Simulation summary

When AgAlSnS4 in I-4 is calculated with r2SCAN+rVV10, the effective mass of electrons is 0.29 mₑ.

We ran r2SCAN+rVV10 on La3RuBi in Pnma and found that its electron occupation of the 5d subshell per lanthanum atom is 2.1, its occupied La 5d band center relative to the Fermi level is -2.00 eV, its electron occupation of the 4f subshell per lanthanum atom is 0.2, its occupied La 4f band center relative to the Fermi level is -1.82 eV, its electron occupation of the 4d subshell per ruthenium atom is 7.3 and its occupied Ru 4d band center relative to the Fermi level is -2.20 eV.

When NiRuIn2 in P4/mmm is calculated with r²SCAN, the NN Ni–In separation is 2.74 Å and the NN Ru–In separation is 2.74 Å.

We ran TASK on SnBr2 in C2/m (at 8 GPa) and found that its theoretical smallest direct gap is 2.312 eV. In experiments on SnBr2 (Pnma) at ambient pressure, the band gap is 3.4 eV (powder, 300 K, diffuse reflectance).